First-principles data

## tetragonal Cu4 Sb5 Y2 (I4/mmm, tetragonal)
DFT (PBEsol) results
lowest optical-branch frequency at the BZ center (negative for an imaginary mode): -41.25 cm⁻¹

## tetragonal Ir1 Zn2 (I4/mmm, tetragonal)
r2SCAN meta-GGA results
N(E$_{F}$) including spin-orbit coupling: 0.25 per eV per atom
E$_{coh}$ (SOC): 3.32 eV per atom

## rhombohedral H6 Ru1 U1 (R$\bar{3}$m, rhombohedral)
r2SCAN shifted to the HSE06 gap results
n$_{o}$(589 nm): 3.05
refractive index n in the crystallographic c direction at λ = 589 nm: 3.08

## c-BN, vacancy on the N sublattice
PBE0 results
remark: v_N can rearrange into a lower defect
(3+/2+) charge transition level above the VBM: 0.87 eV
(2+/1+) charge transition level above the VBM: 1.02 eV
(1+/0) charge transition level above the VBM: 5.03 eV
(0/1-) charge transition level above the VBM: 5.09 eV

## amorphous gallium-germanium-selenium (8 at.% Ga, 11 at.% Ge and 81 at.% Se)
r2SCAN+rVV10 results
remark: a learned potential made the glass; this method failed its lab check; its conductivities tend to be low
κ$_{AF}$ at room temperature: 0.137 W/(m K)
thermal diffusivity κ/(ρc) at room temperature: 0.106 mm²/s

## orthorhombic Ni1 Pd1 V4 (Cmmm, orthorhombic), -3% biaxial strain in the (001) plane
DFT-LDA results
computed VBM–CBM gap: 0.00 eV

## lawsonite (CaAl$_{2}$Si$_{2}$O$_{7}$(OH)$_{2}$·H$_{2}$O) (Pnma, orthorhombic)
r2SCAN+SOC results
spin splitting ΔE$_{VB}$: 0.00 meV
valence-band spin-splitting coefficient α: 0.00 eV Å
spin-orbit-induced spin splitting in the conduction band: 0.00 meV
spin-splitting parameter α of the conduction band: 0.00 eV Å

## CoSb2O6 (P-31m)
PET-OMat-S (machine-learned potential) results
remark: without LO-TO splitting
highest phonon wavenumber at q = 0 (without LO–TO splitting): 621 cm⁻¹

## orthorhombic Br4 K2 Pb1 (Cmmm, orthorhombic)
r2SCAN+rVV10 results
shortest Pb–Br distance: 3.03 Å
shortest K–Br distance: 3.25 Å

## rhombohedral As1 N9 (R$\bar{3}$, rhombohedral)
r2SCAN+rVV10 results
harmonic average of the effective mass of holes over crystal directions: 3.201 m_0

## Ba2MgMoO6 (Fm-3m), neutral Mo vacancy, Mo-rich
r2SCAN meta-GGA results
defect formation energy without geometry optimisation: 18.30 eV
total magnetic moment change ΔM: 2 μ_B

## tetragonal Co1 Ni12 Rh3 (P4/mmm, tetragonal), Pt substitutional on Ni (site 2 of 5), 8.33% Pt
HSE06 hybrid DFT results
density of states within about 0.4 eV of the Fermi energy: 0.436 states/eV per atom
spin polarisation of the electronic states near the Fermi level: -44.97 %
total magnetic moment per cell: 15.84 μ_B
largest local magnetic moment (spin contribution): 2.234 μ_B

## Sr$_{3}$V$_{2}$O$_{8}$(0001) covered by Ir(111)
r2SCAN+rVV10 results
remark: this method failed a lab check: work of separation
work per unit area to separate the interface into two free surfaces: 0.81 J/m^2

## chalcopyrite ZnSiP$_{2}$ (I$\bar{4}$2d, tetragonal), +0.5% biaxial strain in the (001) plane
r2SCAN meta-GGA results
cell length a: 5.400 Å
unit-cell parameter c: 10.41 Å
mass density: 3.401 g/cm^3
average nearest-neighbour interatomic distance: 2.284 Å
smallest first-neighbour distance of zinc: 2.367 Å
d$_{max}$ from Zn to its first coordination shell: 2.367 Å
measured: unstrained ZnSiP2 (I-42d): a = 5.4, c = 10.44 Å, density 3.39 g/cm³ (X-ray)

## triclinic C$_{11}$H$_{11}$F$_{3}$N$_{2}$O$_{3}$S (P$\bar{1}$, triclinic)
r2SCAN+SOC results
spin splitting ΔE$_{VB}$: 0.00 meV
valence-band spin-splitting coefficient α: 0.00 eV Å
spin-orbit-induced spin splitting in the conduction band: 0.00 meV
spin-splitting parameter α of the conduction band: 0.00 eV Å

## trigonal Cd1 Te2 Zn1(10$\bar{1}$2) surface (P3m1, trigonal), top layer a half-occupied layer of Te, then Zn, from the bulk band edges
r2SCAN+rVV10 results
VBM depth below vacuum: 5.87 eV

## rhombohedral Ag1 Al6 La2 Si4 (R$\bar{3}$m, rhombohedral)
r2SCAN meta-GGA results
second-order elastic constant C$_{11}$: 148 GPa
second-order elastic constant C$_{12}$: 45.9 GPa
second-order elastic constant C$_{13}$: 50.2 GPa
second-order elastic constant C$_{33}$: 147 GPa
second-order elastic constant C$_{44}$: 45.7 GPa
second-order elastic constant C$_{14}$: 14.4 GPa

## FrPaB2O6 (Pmn21)
r2SCAN meta-GGA results
EFG V$_{zz}$ (Fr): -7.08 ×10²¹ V/m²
Fr-site field-gradient asymmetry parameter: 0.90
EFG V$_{zz}$ (Pa): -13.5 ×10²¹ V/m²
Pa-site field-gradient asymmetry parameter: 0.41
EFG V$_{zz}$ (B): 3.05 ×10²¹ V/m²
B-site field-gradient asymmetry parameter: 0.22

## orthorhombic Ir1 O3 Sr1 (Cmmm, orthorhombic)
r2SCAN meta-GGA results
volume: 12.3 Å³/atom

## rhombohedral C1 Si2 Sn7 (R3m, rhombohedral)
r2SCAN meta-GGA results
density of states within about 0.2 eV of the Fermi energy: 0.244 states/eV per atom

## MnPt(001) on a BaCu$_{2}$O$_{2}$(001) substrate
r2SCAN+rVV10 with HSE06 band edges results
remark: this method failed a lab check: a barrier's change between two metals on one substrate
electron injection barrier: 1.83 eV
hole injection barrier: 0.75 eV

## monoclinic Ir2 La6 Se1 Te3 (C2/m, monoclinic)
r2SCAN+rVV10 results
plasma frequency: 1.77 eV
root-mean-square Fermi velocity: 2.70 ×10⁵ m/s
λ × ρ$_{0}$: 47.4 ×10⁻¹⁶ Ω m²
smallest principal plasma frequency: 1.13 eV
maximum plasma frequency: 2.10 eV
ρ$_{0λ}$ along the best axis: 33.8 ×10⁻¹⁶ Ω m²

## tetragonal F2 Xe1 (I4/mmm, tetragonal)
HSE06+D3 results
cell length a: 4.395 Å
unit-cell parameter c: 7.154 Å
mass density: 4.068 g/cm^3
average nearest-neighbour interatomic distance: 1.995 Å
smallest first-neighbour distance of fluorine: 1.995 Å
d$_{max}$ from F to its first coordination shell: 1.995 Å
measured: a = 4.315, c = 6.99 Å (diffraction), density 4300 kg/m³ (solid, 298 K)

## monoclinic Bi7 F11 O5 (C2, monoclinic), valence-band holes
HSE06+SOC results
remark: The holes are so heavy that they may hop rather than move in bands, which the calculation assumes
maximum PF/τ at room temperature: 8.2 ×10¹⁰ W/(m K² s)
maximum PF/τ at 600 K: 7.3 ×10¹⁰ W/(m K² s)
maximum PF/τ at 900 K: 7.9 ×10¹⁰ W/(m K² s)

## monoclinic C$_{10}$H$_{16}$Cl$_{2}$N$_{2}$O$_{4}$ (P2$_{1}$/c, monoclinic)
r2SCAN+rVV10 results
energy above the convex hull: 262 meV/atom
atomisation energy per atom: 4.43 eV per atom
mass density: 1.53 g/cm^3

## Ba$_{3}$As$_{2}$O$_{8}$(01$\bar{1}$2) covered by Co$_{2}$FeAl(110)
r2SCAN+rVV10 results
minimum interfacial distance: 2.07 Å
potential step due to the interface dipole: 2.28 eV

## monoclinic As2 Cu2 K3 Rb1 (Pm, monoclinic)
HSE06 hybrid DFT results
computed VBM–CBM gap: 1.81 eV

## rhombohedral Hg3 Pb4 S6 Se1 (R3m, rhombohedral)
SCAN results
remark: doubtful: it includes the strain energy of another functional's geometry
formation energy from the elements: -0.29 eV per atom

## hexagonal diamond Si (P6$_{3}$/mmc, hexagonal), -1% uniaxial strain along [0001]
HSE12 results
lowest optical-branch frequency at the BZ center (negative for an imaginary mode): 107.7 cm⁻¹

## tetragonal Bi2 Ga4 Ge1 Se1 (I$\bar{4}$2m, tetragonal)
r2SCAN+rVV10 results
remark: without scattering by electrons
κ$_{ph}$,a (300 K, r2SCAN BTE): 6.00 W/(m K)
κ$_{L}$ along b at room temperature (r2SCAN, phonon BTE): 6.00 W/(m K)
κ$_{L}$,c(300 K) from DFT (r2SCAN) + phonon BTE: 4.68 W/(m K)
isotopically pure average lattice thermal conductivity at room temperature (r2SCAN, BTE): 5.60 W/(m K)
κ$_{L}$ along the highest-κ direction at room temperature (r2SCAN, BTE): 6.00 W/(m K)

## w-AlN, Ni substitutional on Al
r2SCAN, against HSE06's band edges results
defect donor level below the conduction band edge: 4.82 eV
acceptor ionisation energy (E$_{A}$ − E$_{V}$): 2.68 eV
min(E$_{T}$ − E$_{V}$, E$_{C}$ − E$_{T}$) for the deepest defect level: 2.68 eV

## NbReS3Se (P3m1)
DFT-LDA results
remark: doubtful: it includes the strain energy of another functional's geometry
formation energy from the elements: -0.76 eV per atom